Calculated properties

Within r2SCAN meta-GGA, the barium calcium vanadium oxide BaCa<sub>6</sub>V<sub>4</sub>O<sub>17</sub> (R-3m) is found to have a convex hull distance ΔE<sub>hull</sub> of 0.0 meV per atom, a cohesive energy per atom of 6.04 eV/atom and a density of 3.58 g/cm^3. Ba<sub>5</sub>OS<sub>4</sub> (R-3m) (temperature: 900, bands: hse06, carriers: electrons, doping: 19) was studied in phonons at Γ and the response to a field (r²SCAN), where its DC dielectric constant specified in the AMSET settings equals 42.6 and its polar phonon effective energy ħω_eff equals 29 meV. Within HSE06 + SOC, CB electrons in Li<sub>2</sub>B<sub>2</sub>Se<sub>5</sub> (C2/c) is found to have a largest ratio of power factor to scattering time at 300 K of 4.5 ×10¹⁰ W/(m K² s), a largest ratio of power factor to scattering time at 600 K of 11 ×10¹⁰ W/(m K² s) and a largest ratio of power factor to scattering time at 900 K of 16 ×10¹⁰ W/(m K² s). diamond (111) contacted by HfNi<sub>2</sub>Ga was studied in r²SCAN with HSE06 band edges (remark: this method failed its lab check), where its electron injection barrier equals 4.18 eV and its hole injection barrier equals 1.12 eV. Within r2SCAN meta-GGA, marcasite-type ruthenium dinitride is found to have an abs. cross section per particle volume (small sphere in water, 400–700 nm) of 15 μm²/μm³ and an abs. cross section per particle volume (small sphere in water, 700–1350 nm) of 4.7 μm²/μm³. kyawthuite (bismuth antimonate) was studied in AM05, where its volume equals 13.3 Å3/atom. In experiments on it, the volume is 12.86 Å³/atom (293 K, diffraction). non-crystalline In<sub>2</sub>O<sub>3</sub>-Ga<sub>2</sub>O<sub>3</sub>-SnO<sub>2</sub>-ZnO (molar ratio 23.4:18.4:31.2:27) was studied in r²SCAN+rVV10 (remark: a learned potential made the glass), where its Cahill-Watson-Pohl minimum thermal conductivity at T = 300 K equals 0.93 W/(m·K), its κ<sub>min</sub> (Cahill-Pohl, high-T limit) equals 1.0 W/(m·K), its P-wave velocity V<sub>P</sub> equals 5.05 km s⁻¹ and its transverse sound velocity equals 2.56 km s⁻¹. A Eu substitutional on Ba (Eu<sub>Ba</sub>) in barium aluminum borate difluoride (P-62c) (in the growth that favours it most) was studied in r²SCAN with HSE06 band edges (remark: further charges may be stable), where its defect formation energy at the valence band maximum (q = -1) equals 8.47 eV, its defect formation energy at the valence band maximum (q = -2) equals 16.41 eV and its defect formation energy at the valence band maximum (q = -3) equals 25.02 eV. Within r2SCAN meta-GGA, Ca3MgAl (Cmcm) is found to have a density of states at the Fermi level of 0.66 per eV per atom. the strontium palladium germanide Sr<sub>2</sub>Pd<sub>3</sub>Ge<sub>2</sub> (C2/m) was studied in r2SCAN meta-GGA, where its real part of the dielectric constant at a wavelength of 633 nm equals -1.2 and its imaginary part of the relative permittivity at 633 nm equals 13. the Dy-Al compound DyAl (Pbcm) was studied in r2SCAN meta-GGA, where its real part of the dielectric constant at a wavelength of 633 nm equals -3.0 and its imaginary part of the relative permittivity at 633 nm equals 20. Within r2SCAN meta-GGA, Ba2SrPd9 (R-3m) is found to have an ω<sub>p</sub> of 2.53 eV, a root-mean-square Fermi velocity of 2.48 ×10⁵ m/s, a product of resistivity and mean free path of 24.7 ×10⁻¹⁶ Ω m², a lowest Drude plasma frequency of 1.97 eV, a ħω_p (max) of 2.77 eV and a product of bulk resistivity and mean free path (ρ<sub>0λ</sub>) along the optimal axis of 21.4 ×10⁻¹⁶ Ω m². Within r2SCAN meta-GGA, gamma-Ni<sub>31</sub>Si<sub>12</sub> is found to have a mean Bader basin volume V<sub>Bader</sub> of Ni of 10.8 Å3 and a mean Bader basin volume V<sub>Bader</sub> of Si of 10.4 Å3. the Mn-Rh-Zn compound MnRh<sub>5</sub>Zn<sub>4</sub> (P4/mmm) was studied in r2SCAN meta-GGA, where its mean Bader basin volume V<sub>Bader</sub> of Mn equals 10.1 Å3, its mean Bader basin volume V<sub>Bader</sub> of Rh equals 16.4 Å3 and its mean Bader basin volume V<sub>Bader</sub> of Zn equals 10.5 Å3. Within r2SCAN meta-GGA, high-pressure clinoenstatite (magnesium metasilicate) (C2/c) is found to have a specific heat capacity at 300 K of 0.811 J/g·K. Within DFT (PBEsol), Pd2P (Cmc21) is found to have a formation energy from the elements of -0.49 eV/atom. Within r2SCAN meta-GGA, Sr2ThH8 (Immm) is found to have a root-mean-square displacement of strontium atoms along a at 298 K of 0.082 Å, a root-mean-square displacement of strontium atoms along b at 298 K of 0.097 Å, a u<sub>rms</sub>,∥c(Sr, 298 K) of 0.092 Å, a root-mean-square displacement of thorium atoms along a at 298 K of 0.072 Å, a root-mean-square displacement of thorium atoms along b at 298 K of 0.069 Å and a u<sub>rms</sub>,∥c(Th, 298 K) of 0.068 Å. the Ta-Au-Zn compound TaAuZn<sub>2</sub> (P4/mmm) was studied in r2SCAN meta-GGA, where its ω<sub>p</sub> equals 5.26 eV, its root-mean-square Fermi velocity equals 7.88 ×10⁵ m/s, its product of resistivity and mean free path equals 14.7 ×10⁻¹⁶ Ω m², its lowest Drude plasma frequency equals 4.41 eV, its ħω_p (max) equals 5.64 eV and its product of bulk resistivity and mean free path (ρ<sub>0λ</sub>) along the optimal axis equals 12.8 ×10⁻¹⁶ Ω m². Within r²SCAN+U, the nickel cobalt oxide Ni<sub>2</sub>Co<sub>3</sub>O<sub>8</sub> (P-1) (remark: In frozen waves, with the same functional and other k-points, the mode nearest to the one at 129 cm⁻¹ lies at 149, so that frequency is doubtful) is found to have a dω/dP of the highest-frequency phonon of 5.3 cm-1/GPa, a Grüneisen parameter γ<sub>i</sub> of the highest-wavenumber mode of 1.20, a minimum mode Grüneisen parameter γ<sub>min</sub> (ω ≥ 50 cm-1) of -5.6 and a B of 160 GPa. niobium tetratelluride (100)/yttrium platinum antimonide (110) was studied in r²SCAN+rVV10, where its shortest interfacial contact distance equals 2.76 Å and its interface dipole potential step ΔV equals 0.96 eV. Within a dielectric-dependent hybrid + SOC, the Ba<sub>0.5</sub>Sr<sub>0.5</sub>Sn<sub>0.5</sub>Ti<sub>0.5</sub>O<sub>3</sub>/YLuO<sub>3</sub> interface, strained to Ba<sub>0.5</sub>Sr<sub>0.5</sub>Sn<sub>0.5</sub>Ti<sub>0.5</sub>O<sub>3</sub> (001) is found to have a ΔE<sub>v</sub> (Ba<sub>0.5</sub>Sr<sub>0.5</sub>Sn<sub>0.5</sub>Ti<sub>0.5</sub>O<sub>3</sub> relative to YLuO<sub>3</sub>) of -0.596 eV, a computed E<sub>g</sub>(Ba<sub>0.5</sub>Sr<sub>0.5</sub>Sn<sub>0.5</sub>Ti<sub>0.5</sub>O<sub>3</sub>) of 5.092 eV and a computed E<sub>g</sub>(YLuO<sub>3</sub>) of 6.364 eV. rocksalt europium monotelluride was studied in RPBE, where its formation energy from the elements equals -1.67 eV/atom. In the lab, EuTe (Fm-3m) shows a formation enthalpy of -389.9 kJ/mol, or -2.021 eV/atom (rock-salt, 298 K). Pd6CuTe (C2/m) was studied in r2SCAN meta-GGA, where its computed energy gap equals 0.00 eV. Within r2SCAN meta-GGA, Gd3TaO7 (C2221) is found to have a 44 component of the elastic stiffness tensor in Voigt notation of 102 GPa, a 55 component of the elastic stiffness tensor in Voigt notation of 89.3 GPa and a 66 component of the elastic stiffness tensor in Voigt notation of 75.6 GPa. the Sr-Ag-Al compound Sr<sub>12</sub>Ag<sub>6</sub>Al (Im-3) was studied in r2SCAN meta-GGA, where its electric field gradient V<sub>zz</sub> at Sr equals 2.32 ×10²¹ V/m², its EFG asymmetry parameter η at the Sr site equals 0.94, its Sr quadrupolar coupling constant C<sub>Q</sub> (absolute value) equals 17.1 MHz, its highest Sr NQR frequency equals 2.64 MHz, its electric field gradient V<sub>zz</sub> at Ag equals 7.09 ×10²¹ V/m² and its EFG asymmetry parameter η at the Ag site equals 0.20. CB electrons in Sc<sub>2</sub>OSe<sub>2</sub> (C2/m) was studied in r²SCAN + SOC, where its Seebeck coefficient S at T = 300 K and doping concentration 1e+18 cm⁻³ equals -552 μV/K, its Seebeck coefficient S at T = 300 K and doping concentration 1e+19 cm⁻³ equals -355 μV/K, its Seebeck coefficient S at T = 300 K and doping concentration 1e+20 cm⁻³ equals -167 μV/K and its Seebeck coefficient S at T = 300 K and doping concentration 1e+21 cm⁻³ equals -46 μV/K. Within r2SCAN meta-GGA, Ca2Rh5SnSi2 (P4/mbm) is found to have a bare conduction-electron plasma energy E<sub>p</sub> of 3.00 eV, a minimum unscreened ħω_p over polarizations of 2.00 eV, a ħω of the lowest plasmon of 13.01 eV, a negative of the ratio of the real to the imaginary part of the permittivity at 633 nm of 0.13, a total solar absorptance of an opaque surface of 45 % and a daylight transmission at 10 nm thickness of 30 %. AlGaAs<sub>2</sub> (112) [zincblende (110)]/Bi<sub>12</sub>GeO<sub>20</sub> (110) was studied in r²SCAN+rVV10, where its work of interfacial separation equals 0.766 J m-2, its shortest interfacial contact distance equals 1.74 Å and its interface dipole potential step ΔV equals 0.811 eV. Within r2SCAN meta-GGA, the Ba-Au-In compound BaAu<sub>2</sub>In (R-3m) is found to have an interband contribution to ε<sub>2</sub> at 3 eV of 6.0 and an interband contribution to ε<sub>2</sub> at 5 eV of 4.8. Within r2SCAN meta-GGA, the rubidium platinum sulfide RbPt<sub>2</sub>S<sub>3</sub> (R-3m) is found to have a convex hull distance ΔE<sub>hull</sub> of 0.0 meV per atom, a cohesive energy per atom of 4.32 eV/atom, a density of 6.47 g/cm^3 and a formation energy with SOC of -0.805 eV/atom. Within r2SCAN meta-GGA, the Ta-Rh-Ga compound Ta<sub>4</sub>Rh<sub>5</sub>Ga (Pmmm) is found to have an electric field gradient V<sub>zz</sub> at Ga of 6.10 ×10²¹ V/m², an EFG asymmetry parameter η at the Ga site of 0.50, a Ga quadrupolar coupling constant C<sub>Q</sub> (absolute value) of 25.2 MHz and a highest Ga NQR frequency of 13.1 MHz. Within r2SCAN meta-GGA, the Dy-Zr-Pb compound DyZrPb (P4/nmm) is found to have a volume of 26.7 Å3/atom.